Computed values

- orthorhombic Sr3Ir2Sn2 (Pbcm, no. 57): r2SCAN meta-GGA electronic density of states at the Fermi level N(E_F) 0.38 per eV per atom
- tetragonal KNaSr2Ir6Si6 (P4mm, no. 99): r2SCAN+rVV10 Wulff-averaged surface energy 0.57 J m-2, percentage area of the main crystallographic form in the equilibrium habit 76 %, Wulff shape flatness 6.21, elongation of the Wulff shape 1, particle sphericity from the Wulff construction 0.56, 5 nm particle formation energy -0.622 eV/atom
- Li6Ho(BO3)3 (P21/c), O vacancy, site 4e at 0.41 0.55 0.32: r2SCAN with HSE06 band edges spectral width of the emission at T = 300 K (h⁺ capture, initial q = 0) 0.97 eV
- trigonal BaTaTeO6 (P-31c, no. 163): r2SCAN meta-GGA compression modulus 86 GPa
- AgCdInSe3 (Cm), Se vacancy, site 2a at 0.5 0 0.25, in the growth that favours it most: r2SCAN+rVV10 with HSE06 band edges E_form at the VBM (q = +2) 1.55 eV, E_form at the VBM (q = 0) 1.46 eV, E_form at the VBM (q = -1) 2.53 eV, E_form at the VBM (q = -2) 3.88 eV
- Mo2FeGaN (P4/mmm): r2SCAN meta-GGA volume per atom 12.7 Å^3/atom
- orthorhombic YCoGe2 (Cmcm, no. 63), (001)-oriented surface, no spin: r2SCAN meta-GGA workfunction 4.19 eV
- monoclinic BaSnI4 (C2/m, no. 12): r2SCAN+rVV10 hole effective mass along [010] 0.77 m0, m_h* (17° from a) 0.84 m0, hole mass 17° off the ab-plane normal 3.3 m0
- monoclinic Ho(C2O4)F·4H2O (C2/c, no. 15): r2SCAN+rVV10 carbon electric field gradient (V_zz) 3.78 ×10²¹ V/m², η of the EFG at C 0.28, fluorine electric field gradient (V_zz) 4.93 ×10²¹ V/m², η of the EFG at F 0.61
- trigonal Mo2Zn9Ga3 (P-3m1, no. 164): r2SCAN meta-GGA electron–phonon coupling constant λ 0.37, relative contribution of the three lowest phonon branches to λ 13 %, critical temperature for superconductivity 0.14 K, anisotropic T_c 0.18 K, McMillan T_c 0.16 K, superconducting transition temperature from the Allen–Dynes formula 0.17 K
- zircon-type yttrium vanadate, XPS V 2p signal, reference: vanadium, in space group 229: r2SCAN meta-GGA electron binding energy with the valence band edge E_v taken as zero 514.30 eV, core-level binding energy shift 2.20 eV, initial-state component of the XPS chemical shift 0.02 eV, relaxation contribution to the binding energy shift 2.18 eV
- orthorhombic Pd6AgAl2 (Fmmm, no. 69), on the lattice of Pd6CuAl2: HSE06 hybrid DFT electronic density of states near the Fermi level (within about 0.2 eV) 0.250 states/eV per atom
- orthorhombic LaFeSi2 (Cmcm, no. 63): r2SCAN meta-GGA electronic density of states near the Fermi level (within about 0.2 eV) 0.503 states/eV per atom
- trigonal MnPdTeO6 (P-31c, no. 163): r2SCAN+U ΔE_f -1.24 eV/atom
- orthorhombic Hf2TiN (Cmmm, no. 65): MS1 volume per atom 16.2 Å^3/atom
- rhombohedral strontium hafnium oxide (R-3c, no. 167): DD-r2SCANH with spin-orbit coupling offset of the lowest direct gap above the band gap computed with DD-r²SCANH 0.00 eV
- CsCoRhSe3 (P21/m): r2SCAN+rVV10 E_hull 12 meV per atom, cohesive energy per atom 3.98 eV/atom, theoretical density 5.93 g/cm3
- monoclinic Hf4InN (P2/m, no. 10): r2SCAN meta-GGA Hf 5d projected DOS at the Fermi level (states/eV per Hf atom) 0.51, In 5s projected DOS at the Fermi level (states/eV per In atom) 0.010, In 5p projected DOS at the Fermi level (states/eV per In atom) 0.20, N 2p projected DOS at the Fermi level (states/eV per N atom) 0.056
- triclinic Zn2Cr3O8 (P-1, no. 2): r2SCAN+U shifted to the HSE06 gap computed absorption edge offset above E_g 0.13 eV, lowest photon energy with direct absorption coefficient α_dir ≥ 10 μm⁻¹ 2.16 eV, 589 nm absorption coefficient due to k-conserving transitions 7.1 per μm, theoretical maximum power conversion efficiency of a 0.5 μm thick solar cell from direct absorption 19.9 %
- monoclinic LiPb2IO6 (C2/m, no. 12): HSE06 hybrid DFT computed smallest direct gap 4.25 eV, computed band gap including spin-orbit coupling 3.85 eV, computed spin-orbit-corrected direct band-gap energy 3.87 eV
- orthorhombic Y4Rh3Ge (Pmm2, no. 25): r2SCAN meta-GGA number of electrons in occupied 4d states per Y atom 1.9, centre of gravity of the occupied Y 4d states with respect to the Fermi energy -2.02 eV, number of electrons in occupied 4d states per Rh atom 8.5, centre of gravity of the occupied Rh 4d states with respect to the Fermi energy -2.19 eV, number of electrons in occupied 4s states per Ge atom 1.3, centre of gravity of the occupied Ge 4s states with respect to the Fermi energy -8.72 eV
- CdZn4SeTe4 (R3m), +2.4% biaxial strain in the (10-10) plane, other dimensions held: HSE06 hybrid DFT softest optical mode frequency at q = 0 (negative if unstable) 28.89 1/cm
- monoclinic manganese(IV) selenite (P21/c, no. 14): HSE06 hybrid DFT largest absolute integrated magnetization in any Mn atomic sphere 2.64 μ_B
- Pt2Bi5 (C2/c): r2SCAN+rVV10 mean Bader atomic volume of platinum 24.3 Å^3, mean Bader atomic volume of bismuth 28.0 Å^3
- monoclinic palladium(II) sulfite (P21/m, no. 11): r2SCAN+rVV10 elastic stiffness C44 18.3 GPa, elastic stiffness C55 39.8 GPa, elastic stiffness C66 7.1 GPa, elastic stiffness C15 -8.3 GPa, elastic stiffness C25 -0.3 GPa, elastic stiffness C35 -51.5 GPa
- hexagonal Ni6Ge2Sb (P-62m, no. 189): r2SCAN meta-GGA volume per atom 12.6 Å^3/atom
- monoclinic silicon(IV) oxide (P21, no. 4): r2SCAN meta-GGA electron effective mass 0.55 m0; vs measured: SiO2 (amorphous): electron mass 0.5 m_e (film, tunnelling effective mass, thermally grown thin oxide, Fowler-Nordheim tunnelling)
- orthorhombic Be2PN3 (Cmc21, no. 36), at 600 K: r2SCAN meta-GGA phonon thermal conductivity 42 W/m·K, k_L (no isotope scattering) 42 W/m·K, lattice thermal conductivity of a polycrystal with 100 nm grains 28 W/m·K, lattice thermal diffusivity (D_lat) 9.7 mm²/s, volumetric heat capacity at constant volume 4.28 MJ/(m³ K), heat-capacity-weighted anharmonic phonon linewidth as a percentage of frequency 0.59
- orthorhombic strontium tin oxide (Imma, no. 74), +1% biaxial strain in the (100) plane: SevenNet-l3i5 (machine-learned potential) volume per atom 14.0 Å^3/atom; vs measured: unstrained SrSnO3 (Pnma): volume 13.13 Å³/atom (diffraction)
- tetragonal LaMoO4 (P4/nbm, no. 125): r2SCAN+U absolute value of the nuclear quadrupole coupling constant of molybdenum 1.34 MHz, highest pure quadrupole resonance frequency of molybdenum 0.402 MHz, oxygen electric field gradient (V_zz) 4.35 ×10²¹ V/m², η of the EFG at O 0.50, absolute value of the nuclear quadrupole coupling constant of oxygen 2.69 MHz, highest pure quadrupole resonance frequency of oxygen 0.773 MHz
- monoclinic In3UI2Cl6 (C2/m, no. 12): HSE06 hybrid DFT largest absolute integrated magnetization in any U atomic sphere 2.66 μ_B
- monoclinic Mg3Nb2O8 (C2/m, no. 12), -3% uniaxial strain along [100]: r2SCAN meta-GGA onset energy of strong light absorption (abs. coeff. 10/μm) 5.257 eV, reflectivity at 589 nm 11.43 %, n at 589 nm 2.022, imaginary refractive index (589 nm) 0.000, n at 193 nm 2.365, imaginary refractive index (193 nm) 1.059